First-principles data

tetragonal Ni₂CuIn (space group No. 123) by GGA-PBEsol -> lowest optical phonon at the zone centre (negative if imaginary) 125.4 cm⁻¹, mean linear thermal expansion coefficient at 300 K 13.44 10⁻⁶/K, mean Grüneisen parameter at 300 K 2.139, heat capacity at constant pressure at 300 K 97.80 J/(mol K), entropy at 298.15 K 132.48 J/(mol K)
orthorhombic GaAl₂P₃ (space group No. 44) by r²SCAN -> lowest optical phonon at the zone centre (negative if imaginary) 130.8 cm⁻¹, mean linear thermal expansion coefficient at 300 K 3.852 10⁻⁶/K, mean Grüneisen parameter at 300 K 0.615, heat capacity at constant pressure at 300 K 125.34 J/(mol K), entropy at 298.15 K 131.88 J/(mol K)
double perovskite Ba2MgWO6 (space group Fm-3m) by PET-OMAD-S (machine-learned potential) -> lowest optical phonon at the zone centre (negative if imaginary) 115.9 cm⁻¹, mean linear thermal expansion coefficient at 300 K 10.99 10⁻⁶/K, mean Grüneisen parameter at 300 K 1.693, heat capacity at constant pressure at 300 K 204.5 J/(mol K), entropy at 298.15 K 226.8 J/(mol K) [experimental value: linear thermal expansion coefficient = 12 10⁻⁶/K (cubic perovskite, 298 to 1473 K)]
C15 ZrCr₂ (space group No. 227) by PET-OMAD-S (machine-learned potential) -> lowest optical phonon at the zone centre (negative if imaginary) 185.3 cm⁻¹, mean linear thermal expansion coefficient at 300 K 8.480 10⁻⁶/K, mean Grüneisen parameter at 300 K 1.614, heat capacity at constant pressure at 300 K 70.20 J/(mol K), entropy at 298.15 K 87.69 J/(mol K) [experimental value: linear thermal expansion coefficient = 10.3 10⁻⁶/K (298 to 1073 K, high-temperature X-ray diffraction); Zr0.3333Cr0.6667 (alloy, P63/mmc): standard entropy = 28.46 J/(mol K) (298 K, relaxation calorimetry from 1.8 K)]
orthorhombic ordered Sn₀.₁₂₅Si₀.₈₇₅ (space group No. 35) by GGA-PBEsol -> lowest optical phonon at the zone centre (negative if imaginary) 75.15 cm⁻¹, mean linear thermal expansion coefficient at 300 K 2.135 10⁻⁶/K, mean Grüneisen parameter at 300 K 0.325, heat capacity at constant pressure at 300 K 20.80 J/(mol K), entropy at 298.15 K 23.40 J/(mol K)
tetragonal GaIn₂As₂Sb (space group No. 119) by GGA-PBEsol -> lowest optical phonon at the zone centre (negative if imaginary) 33.04 cm⁻¹, mean linear thermal expansion coefficient at 300 K 5.724 10⁻⁶/K, mean Grüneisen parameter at 300 K 0.655, heat capacity at constant pressure at 300 K 143.46 J/(mol K), entropy at 298.15 K 236.70 J/(mol K)
orthorhombic CdSnPAs (space group No. 24) by PET-OMAD-S (machine-learned potential) -> lowest optical phonon at the zone centre (negative if imaginary) 50.60 cm⁻¹, mean linear thermal expansion coefficient at 300 K 4.085 10⁻⁶/K, mean Grüneisen parameter at 300 K 0.484, heat capacity at constant pressure at 300 K 93.28 J/(mol K), entropy at 298.15 K 145.92 J/(mol K)
cubic TiRuIrIn (space group No. 216) by GGA-PBEsol -> lowest optical phonon at the zone centre (negative if imaginary) 179.5 cm⁻¹, mean linear thermal expansion coefficient at 300 K 7.437 10⁻⁶/K, mean Grüneisen parameter at 300 K 1.982, heat capacity at constant pressure at 300 K 95.12 J/(mol K), entropy at 298.15 K 126.40 J/(mol K)
cubic Ba₂HfPtO₆ (space group No. 225) by r²SCAN -> lowest optical phonon at the zone centre (negative if imaginary) 121.5 cm⁻¹, mean linear thermal expansion coefficient at 300 K 6.770 10⁻⁶/K, mean Grüneisen parameter at 300 K 1.496, heat capacity at constant pressure at 300 K 203.9 J/(mol K), entropy at 298.15 K 232.1 J/(mol K)
scheelite-type YVO₄ by PET-OMAD-S (machine-learned potential) -> lowest optical phonon at the zone centre (negative if imaginary) 149.4 cm⁻¹, mean linear thermal expansion coefficient at 300 K 6.768 10⁻⁶/K, mean Grüneisen parameter at 300 K 1.140, heat capacity at constant pressure at 300 K 112.80 J/(mol K), entropy at 298.15 K 110.10 J/(mol K) [experimental value: YVO4 (I41/amd): linear thermal expansion coefficient = 7.3 10⁻⁶/K, heat capacity = 104 J/(mol K) (single crystal, 300 K)]
tetragonal ordered In₀.₆Al₀.₄P (space group No. 119) by r²SCAN -> lowest optical phonon at the zone centre (negative if imaginary) 59.48 cm⁻¹, mean linear thermal expansion coefficient at 300 K 3.551 10⁻⁶/K, mean Grüneisen parameter at 300 K 0.529, heat capacity at constant pressure at 300 K 43.64 J/(mol K), entropy at 298.15 K 55.56 J/(mol K)
orthorhombic BAl₃P₃As (space group No. 25) by PET-OMAD-S (machine-learned potential) -> lowest optical phonon at the zone centre (negative if imaginary) 79.86 cm⁻¹, mean linear thermal expansion coefficient at 300 K 3.599 10⁻⁶/K, mean Grüneisen parameter at 300 K 0.544, heat capacity at constant pressure at 300 K 162.40 J/(mol K), entropy at 298.15 K 168.80 J/(mol K)
hexagonal ZrHf₂B₆ (space group No. 191) by r²SCAN -> lowest optical phonon at the zone centre (negative if imaginary) 177.5 cm⁻¹, mean linear thermal expansion coefficient at 300 K 4.886 10⁻⁶/K, mean Grüneisen parameter at 300 K 1.402, heat capacity at constant pressure at 300 K 145.26 J/(mol K), entropy at 298.15 K 118.89 J/(mol K)
tetragonal ZrAl₂Ge (space group No. 139) by PET-OMAD-S (machine-learned potential) -> lowest optical phonon at the zone centre (negative if imaginary) 101.9 cm⁻¹, mean linear thermal expansion coefficient at 300 K 16.90 10⁻⁶/K, thermal expansion coefficient across the c axis at 300 K 13.37 10⁻⁶/K, thermal expansion coefficient along the c axis at 300 K 23.95 10⁻⁶/K, mean Grüneisen parameter at 300 K 2.361, heat capacity at constant pressure at 300 K 95.08 J/(mol K)
rhombohedral InAl₅Sb₆ (space group No. 146) by PET-OMAD-S (machine-learned potential) -> lowest optical phonon at the zone centre (negative if imaginary) 42.56 cm⁻¹, mean linear thermal expansion coefficient at 300 K 7.075 10⁻⁶/K, mean Grüneisen parameter at 300 K 0.819, heat capacity at constant pressure at 300 K 278.2 J/(mol K), entropy at 298.15 K 426.2 J/(mol K)
SrMgSn (space group Pnma) by r²SCAN -> lowest optical phonon at the zone centre (negative if imaginary) 62.12 cm⁻¹, mean linear thermal expansion coefficient at 300 K 15.91 10⁻⁶/K, mean Grüneisen parameter at 300 K 1.401, heat capacity at constant pressure at 300 K 73.41 J/(mol K), entropy at 298.15 K 117.27 J/(mol K)
IrCuAl2 (space group P4/mmm) by GGA-PBEsol -> lowest optical phonon at the zone centre (negative if imaginary) 122.7 cm⁻¹, mean linear thermal expansion coefficient at 300 K 11.84 10⁻⁶/K, mean Grüneisen parameter at 300 K 2.225, heat capacity at constant pressure at 300 K 93.20 J/(mol K), entropy at 298.15 K 116.84 J/(mol K)
orthorhombic In₂STe₂ (space group No. 44) by GGA-PBEsol -> lowest optical phonon at the zone centre (negative if imaginary) 46.07 cm⁻¹, mean linear thermal expansion coefficient at 300 K 10.91 10⁻⁶/K, mean Grüneisen parameter at 300 K 0.517, heat capacity at constant pressure at 300 K 120.20 J/(mol K), entropy at 298.15 K 220.00 J/(mol K)
monoclinic MgCdHgTe₃ (space group No. 8) by r²SCAN -> lowest optical phonon at the zone centre (negative if imaginary) 27.22 cm⁻¹, mean linear thermal expansion coefficient at 300 K 5.169 10⁻⁶/K, mean Grüneisen parameter at 300 K 0.531, heat capacity at constant pressure at 300 K 145.02 J/(mol K), entropy at 298.15 K 280.92 J/(mol K)
trigonal SrCa₂Se₃ (space group No. 164) by r²SCAN -> lowest optical phonon at the zone centre (negative if imaginary) 86.51 cm⁻¹, mean linear thermal expansion coefficient at 300 K 13.99 10⁻⁶/K, thermal expansion coefficient across the c axis at 300 K 14.05 10⁻⁶/K, thermal expansion coefficient along the c axis at 300 K 13.89 10⁻⁶/K, mean Grüneisen parameter at 300 K 1.449, heat capacity at constant pressure at 300 K 146.34 J/(mol K)
ZrAuGa (space group F-43m) by PET-OMAD-S (machine-learned potential) -> lowest optical phonon at the zone centre (negative if imaginary) 170.2 cm⁻¹, mean linear thermal expansion coefficient at 300 K 8.142 10⁻⁶/K, mean Grüneisen parameter at 300 K 1.673, heat capacity at constant pressure at 300 K 72.21 J/(mol K), entropy at 298.15 K 106.77 J/(mol K)
monoclinic TiAl₅ (space group No. 12) by r²SCAN -> lowest optical phonon at the zone centre (negative if imaginary) 171.2 cm⁻¹, mean linear thermal expansion coefficient at 300 K 13.05 10⁻⁶/K, mean Grüneisen parameter at 300 K 1.698, heat capacity at constant pressure at 300 K 139.44 J/(mol K), entropy at 298.15 K 152.22 J/(mol K)
orthorhombic TiPtSi (space group No. 62) by GGA-PBEsol -> lowest optical phonon at the zone centre (negative if imaginary) 78.58 cm⁻¹, mean linear thermal expansion coefficient at 300 K 7.562 10⁻⁶/K, mean Grüneisen parameter at 300 K 1.850, heat capacity at constant pressure at 300 K 67.02 J/(mol K), entropy at 298.15 K 80.07 J/(mol K)
cubic Sc₆Sn₂C (space group No. 225) by r²SCAN -> lowest optical phonon at the zone centre (negative if imaginary) 106.7 cm⁻¹, mean linear thermal expansion coefficient at 300 K 10.16 10⁻⁶/K, mean Grüneisen parameter at 300 K 1.318, heat capacity at constant pressure at 300 K 212.49 J/(mol K), entropy at 298.15 K 275.31 J/(mol K)
orthorhombic GeO₂ (space group No. 40) by r²SCAN -> lowest optical phonon at the zone centre (negative if imaginary) 41.43 cm⁻¹, mean Grüneisen parameter at 300 K 0.225, heat capacity at constant pressure at 300 K 52.56 J/(mol K), entropy at 298.15 K 59.88 J/(mol K) [experimental value: GeO2 (hexagonal, P3121): heat capacity = 52.1 J/(mol K); GeO2 (phase not stated): standard entropy = 39.7 J/(mol K) (298 K); GeO2 (rutile, P42/mnm): Grüneisen parameter = 1.166 (293 K, thermal, from Hill average bulk modulus, ultrasonic pulse)]
Mg4CdSSe4 (space group Imm2) by PET-OMAD-S (machine-learned potential) -> lowest optical phonon at the zone centre (negative if imaginary) 38.94 cm⁻¹, mean linear thermal expansion coefficient at 300 K 5.142 10⁻⁶/K, mean Grüneisen parameter at 300 K 0.496, heat capacity at constant pressure at 300 K 231.4 J/(mol K), entropy at 298.15 K 352.5 J/(mol K)
Al4PAs3 (space group Pm) by r²SCAN -> lowest optical phonon at the zone centre (negative if imaginary) 78.48 cm⁻¹, mean linear thermal expansion coefficient at 300 K 4.179 10⁻⁶/K, mean Grüneisen parameter at 300 K 0.621, heat capacity at constant pressure at 300 K 173.20 J/(mol K), entropy at 298.15 K 197.76 J/(mol K)
BaSi2 (space group P4332) by GGA-PBEsol -> lowest optical phonon at the zone centre (negative if imaginary) 54.51 cm⁻¹, mean linear thermal expansion coefficient at 300 K 11.11 10⁻⁶/K, mean Grüneisen parameter at 300 K 1.269, heat capacity at constant pressure at 300 K 69.48 J/(mol K), entropy at 298.15 K 98.07 J/(mol K) [experimental value: BaSi2 (Pnma): linear thermal expansion coefficient = 8.4 10⁻⁶/K (300 to 1373 K)]
monoclinic MoAs₂ (space group No. 12), P = 20 GPa by GGA-PBEsol -> lowest optical phonon at the zone centre (negative if imaginary) 155.7 cm⁻¹, mean linear thermal expansion coefficient at 300 K 4.632 10⁻⁶/K, mean Grüneisen parameter at 300 K 1.337, heat capacity at constant pressure at 300 K 68.46 J/(mol K), entropy at 298.15 K 77.37 J/(mol K)
MgY2Ag (space group Fm-3m) by PET-OMAD-S (machine-learned potential) -> lowest optical phonon at the zone centre (negative if imaginary) 75.33 cm⁻¹, mean linear thermal expansion coefficient at 300 K 16.88 10⁻⁶/K, mean Grüneisen parameter at 300 K 1.657, heat capacity at constant pressure at 300 K 98.64 J/(mol K), entropy at 298.15 K 169.64 J/(mol K)
trigonal ordered Ga₀.₅Al₀.₅As₀.₅Sb₀.₅ (space group No. 156) by PET-OMAD-S (machine-learned potential) -> lowest optical phonon at the zone centre (negative if imaginary) 51.76 cm⁻¹, mean linear thermal expansion coefficient at 300 K 6.241 10⁻⁶/K, thermal expansion coefficient across the c axis at 300 K 10.15 10⁻⁶/K, thermal expansion coefficient along the c axis at 300 K -1.586 10⁻⁶/K, mean Grüneisen parameter at 300 K 0.699, heat capacity at constant pressure at 300 K 46.40 J/(mol K)
TaMoAs2 (space group Imm2) by PET-OMAD-S (machine-learned potential) -> lowest optical phonon at the zone centre (negative if imaginary) 122.2 cm⁻¹, mean linear thermal expansion coefficient at 300 K 7.106 10⁻⁶/K, mean Grüneisen parameter at 300 K 1.649, heat capacity at constant pressure at 300 K 93.36 J/(mol K), entropy at 298.15 K 120.76 J/(mol K)